At the HISS+SOC level, C₈H₂₁NO₄Te in P1̄, no. 2 shows a calculated band gap of 5.64 eV.
At the hybrid DFT (HSE06) level, C₃₂H₃₂N₂O₃ in C2, no. 5 shows a calculated band gap of 4.36 eV.
According to rVV10, BaSrTl4Se4 in P2/m has a calculated band gap of 1.30 eV.
At the hybrid DFT (HSE06) level, Ag₃AuIn₈ in I4₁22, no. 98 shows a calculated band gap of 0.00 eV.
According to hybrid DFT (HSE06), NaBaMoN₃ in C2/c, no. 15 has a calculated band gap of 2.07 eV.
According to hybrid DFT (HSE06), Cu₃Nb(PO₄)₄ in Pm, no. 6 has a calculated band gap of 0.00 eV.
According to hybrid DFT (HSE06), Be₂Zn₃Se₄Te in R3m, no. 160 (-2% isotropic strain within the (112̄0) plane) has a calculated band gap of 2.56 eV.
At the hybrid DFT (HSE06) level, Na₂PuF₈ in I4/mmm, no. 139 shows a calculated band gap of 2.65 eV.
At the DFT (r2SCAN) level, DyCu2Ga3 in P6/mmm (remark: 4f levels left out) shows a calculated band gap of 0.00 eV.
At the hybrid DFT (HSE06) level, Nd₂Pd₂O₇ in Fd3̄m, no. 227 (remark: 4f levels left out) shows a calculated band gap of 2.21 eV.
At the DFT (PBEsol) level, MgSc₂O in R3̄m, no. 166 shows a calculated band gap of 0.00 eV.
According to HISS, RbLiHgF6 in P312 (remark: doubtful: a missing or small moment may come from starting with too little spin, or none) has a calculated band gap of 0.00 eV.
At the DD-r2SCANH with spin-orbit coupling level, GaAlTe3 in Cc shows a calculated band gap of 1.41 eV.
At the hybrid DFT (HSE06) level, Sr2PtAl in R3m (+2% uniaxial strain along [11-20], other dimensions held) shows a calculated band gap of 0.00 eV.
According to ωB97X, AlB2N2P in P3m1 (at 2 GPa) has a calculated band gap of 5.62 eV.
At the r2SCAN+rVV10 level, CaHfBi in P4/nmm, no. 129 shows a calculated band gap of 0.00 eV.
According to DFT (LDA), Ni2W2Si3Ge in P4mm has a calculated band gap of 0.00 eV.
According to rev-vdW-DF2, CsBiF₄ in C2, no. 5 has a calculated band gap of 4.81 eV.
At the RS-DDH+SOC level, C₁₀H₁₀Br₄N₂Pt in C2/m, no. 12 shows a calculated band gap of 2.35 eV.
According to hybrid DFT (HSE06), Ba3Al2(PO4)4 in P-1 has a calculated band gap of 6.91 eV.
According to r2SCAN+U+rVV10, Cr₂O₂BrF in Pmm2, no. 25 has a calculated band gap of 1.94 eV.
At the HISS level, Mo₂Al₃ in I4/mmm, no. 139 (-2.4% isotropic strain within the (001) plane) shows a calculated band gap of 0.00 eV.
According to hybrid DFT (HSE06), L12 TiPd₃ (311) (7.0 Å thick film) has a calculated band gap of 0.00 eV.
In experiments on Cs3Sb2Cl9 (P321), the optical gap is 2.96 eV (powder, diffuse reflectance). According to B3LYP, α-Cs₃Sb₂Cl₉ in P321, no. 150 (geometry optimized at the r²SCAN+rVV10 level) has a calculated band gap of 3.39 eV.